{"formula": "ZrVGe", "sg": "I4/mmm", "xc": "r2SCAN+rVV10", "average volume per atom [A^3/atom]": 16.7}
{"formula": "Ba4Zr3TiO12", "sg": "Im-3m", "xc": "r2SCAN+rVV10", "average volume per atom [A^3/atom]": 14.2}
{"formula": "PrRe4Si2", "sg": "No. 65", "xc": "GGA-PBEsol", "average volume per atom [A^3/atom]": 16.8}
{"formula": "Sr3YPt8", "sg": "R3m", "xc": "r2SCAN meta-GGA", "average volume per atom [A^3/atom]": 19.6}
{"formula": "LaNi3Cu2", "sg": "No. 191", "xc": "HISS", "average volume per atom [A^3/atom]": 14.6}
{"formula": "Ge3Si6C5", "sg": "No. 160", "case": "at 2 GPa", "xc": "rev-vdW-DF2", "average volume per atom [A^3/atom]": 12.9}
{"formula": "TlInPaBr6", "sg": "P-31c", "xc": "r2SCAN+rVV10", "average volume per atom [A^3/atom]": 38.6}
{"formula": "Sr3O2", "sg": "No. 129", "xc": "r2SCAN meta-GGA", "average volume per atom [A^3/atom]": 23.4}
{"formula": "Ca2SiO4", "sg": "Fd-3m", "xc": "r2SCAN meta-GGA", "average volume per atom [A^3/atom]": 12.1, "experiment": "Ca2SiO4 (P21/c): volume 12.32 Å³/atom (diffraction)"}
{"formula": "Ba(H2PO2)2", "sg": "Ccce", "xc": "r2SCAN+rVV10", "average volume per atom [A^3/atom]": 13.1, "experiment": "volume 13.64 Å³/atom (296 K, diffraction)"}
{"formula": "HfZrNiSi3", "sg": "Pm", "xc": "MACE-MPA-0 (machine-learned potential)", "average volume per atom [A^3/atom]": 16.2}
{"formula": "Co2Ga", "sg": "I4/mmm", "xc": "r2SCAN meta-GGA", "average volume per atom [A^3/atom]": 11.7}
{"formula": "NaCa3MgAlIr2O12", "sg": "I41/a", "xc": "r2SCAN meta-GGA", "average volume per atom [A^3/atom]": 11.0}
{"formula": "PdSi2", "sg": "Fm-3m", "xc": "r2SCAN meta-GGA", "average volume per atom [A^3/atom]": 16.0}
{"formula": "anatase (TiO2)", "case": "-1% biaxial strain in the (001) plane", "xc": "GFN1-xTB (tight binding)", "average volume per atom [A^3/atom]": 10.1, "experiment": "unstrained TiO2 (I41/amd): volume 11.35 Å³/atom (298 K, diffraction)"}
{"formula": "ScCdPt4", "sg": "No. 216", "xc": "GGA-PBEsol", "average volume per atom [A^3/atom]": 17.1}